{"formula": "HfNb3Ga2C2", "sg": "P3m1, trigonal", "xc": "DFT (PBEsol)", "ratio of the highest to the lowest resistivity by direction": 1.75, "phonon-limited resistivity at 300 K along the best direction [μΩ cm]": 24.91, "resistivity at 300 K of a square wire 8 nm wide [μΩ cm]": 40.2, "Drude lifetime of the electrons at 300 K [fs]": 14.4, "plasma energy in PBEsol [eV]": 3.42, "phonon-limited resistivity at 77 K by Ziman's formula [μΩ cm]": 3.85}
{"formula": "ordered Sr0.5Ca0.5CrO2", "sg": "I4/mmm, tetragonal", "xc": "DFT (PBE)", "remark": "not the ground state", "volume [Å³/atom]": 13.1}
{"formula": "K4MgSb2", "sg": "R-3m", "xc": "DFT (PBE)", "formation energy [eV/atom]": -0.42}
{"formula": "MoIr", "sg": "R-3m, rhombohedral", "xc": "MACE-MPA-0 (machine-learned potential)", "formation energy [eV/atom]": -0.10}
{"formula": "Cd2Cr3RhTe8", "sg": "C2/c, monoclinic", "xc": "hybrid DFT (HSE06)", "band gap by HSE06 [eV]": 0.38}
{"formula": "TiWCuAl", "sg": "F-43m, cubic", "xc": "PET-MAD-S 1.6 (machine-learned potential)", "volume [Å³/atom]": 14.7}
{"formula": "KTh4Si5", "sg": "Cmcm, orthorhombic", "xc": "DFT (PBE)", "calculated band gap [eV]": 0.00}
{"formula": "BiSeBr", "sg": "Pnma", "xc": "r2SCAN+rVV10", "remark": "without LO-TO splitting", "highest zone-center phonon [cm-1]": 191, "measured": "BiSeBr (Pnma): highest zone-centre phonon = 180 cm⁻¹ (film, Raman)"}
{"formula": "Li3PaO4", "sg": "I4/mmm, tetragonal", "xc": "DFT (r2SCAN)", "density [g/cm³]": 6.15, "cohesive energy [eV/atom]": 5.71}
{"formula": "InPaF6", "sg": "P-6, hexagonal", "xc": "HSE06 under pressure (with r2SCAN's cells and pressures)", "least direct HSE06 gap's slope with the logarithm of the volume [eV]": 4.22}
{"formula": "HfTiZr2Si4O16", "sg": "C2", "case": "neutral Si vacancy (site 1 of 3), 24-atom cell, from the pure elements", "xc": "PW91", "remark": "doubtful: it includes the strain energy of another functional's geometry", "formation energy [eV]": 12.47}
{"formula": "Zr3Ga5", "sg": "Cmcm", "xc": "DFT (r2SCAN)", "magnetic moment [μB/atom]": 0.00}
{"formula": "orthorhombic MnP", "sg": "Pnma", "case": "double counting: fixed, kelvin: 600", "xc": "PBEsol+DMFT at 600 K with a fixed double counting", "magnetic ions' share of the states at the poorer edge of the gap by DMFT, taken as 0 if there is no gap or a wide band sets it [%]": 0.0}
{"formula": "Ca3PbF4", "sg": "P4/mmm, tetragonal", "xc": "r2SCAN+rVV10", "width of the clear window above the lowest plasmon [eV]": 0.69, "width of the hyperbolic range of photon energy [eV]": 2.13, "chroma C*": 72, "lightness L*": 79, "redness a*": -5, "yellowness b*": 72}
{"formula": "RbMn2As2H", "sg": "I4mm", "xc": "DFT (r2SCAN)", "magnetic moment [μB/atom]": 0.00}
{"formula": "TlFeF4", "sg": "P4/mmm, tetragonal", "xc": "DFT (r2SCAN)", "holes' distance to the next band at their edge [eV]": 0.82, "electrons' least distance to the next band, among the states near their edge [eV]": 0.11, "holes' least distance to the next band, among the states near their edge [eV]": 0.76}
{"formula": "ThSbSe", "sg": "P4/nmm", "xc": "DFT (PBEsol)", "logarithmic mean energy of the phonons that couple [meV]": 11.5, "product of λ and the phonons' mean square energy [meV²]": 47}
{"formula": "LiBF4", "sg": "Pmn21", "xc": "PBE0", "magnetic moment [μB/atom]": 0.00}
{"formula": "Al2PSb", "sg": "R3m", "xc": "DFT (PBEsol)", "elastic constant C13 [GPa]": 35.56, "elastic constant C33 [GPa]": 131.8, "elastic constant C44 [GPa]": 30.63, "Poisson's ratio (Hill average)": 0.272, "Vickers hardness (empirical estimate) [GPa]": 5.319, "longitudinal speed of sound in a polycrystal [km/s]": 5.682}
{"formula": "crystal of GaAs grown at anion share 0 and a temperature of 900 °C, with zinc doping of 10^17 per cm³", "xc": "VASP (PBEsol)", "log10 of the holes per cm³": 17.79, "log10 of the compensating charge per cm³": 13.29, "log10 of the solubility per cm³": 20.23, "supersaturation [eV]": -1.07}
{"formula": "dolomite CaMgC2O6", "sg": "R-3", "case": "-3% biaxial strain in the (0001) plane", "xc": "DFT (PBE)", "calculated smallest direct gap [eV]": 5.412}
{"formula": "PbZnS2", "sg": "Pnma, orthorhombic", "xc": "DFT (r2SCAN)", "density [g/cm³]": 5.86, "energy above competing phases [meV/atom]": 61, "cohesive energy [eV/atom]": 3.31}
{"formula": "Al8Ga28N36:As", "xc": "VASP (PBE)", "level above the valence edge [eV]": 0.2339, "barrier to hole capture [eV]": 6.2e-05, "DLTS peak temperature [K]": 113, "radiative electron capture coefficient [10⁻¹³ cm³/s]": 9.13}
{"formula": "BiGaWO6", "sg": "P312, trigonal", "xc": "DFT (r2SCAN)", "density [g/cm³]": 8.13, "energy above competing phases [meV/atom]": 58, "cohesive energy [eV/atom]": 5.31}